Computed values

Task: estimate the DFT-r2SCAN result for K3NaSe2O6 (space group #164).
Answer: V/N 17.5 Å³ per atom

Q: What does PET-OMAD-S (machine-learned potential) give for PtSi4 (space group Ccce) (at 5 GPa)?
A: The V/N is 14.6 Å³ per atom.

Q: What does DFT-r2SCAN give for SnCa6SiO2 (space group #225)?
A: The V/N is 21.7 Å³ per atom.

Q: What does DFT (LDA) give for CaInSCl (space group R3m)?
A: The V/N is 25.6 Å³ per atom.

Task: estimate the DFT-r2SCAN result for CsCl-type CdO.
Answer: V/N 12.1 Å³ per atom
Experimentally, CdO (Fm-3m) has a volume of 12.95 Å³/atom (diffraction).

Q: What does DFT-PBEsol give for CdHgMg2Se4 (space group #156)?
A: The V/N is 27.4 Å³ per atom.

Task: estimate the DFT-r2SCAN result for Zn4CsSb3O12 (space group #146).
Answer: V/N 12.8 Å³ per atom

Task: estimate the GFN1-xTB (tight binding) result for Al3InP2As2 (space group #115) (+1% uniaxial deformation along [110]).
Answer: V/N 23.0 Å³ per atom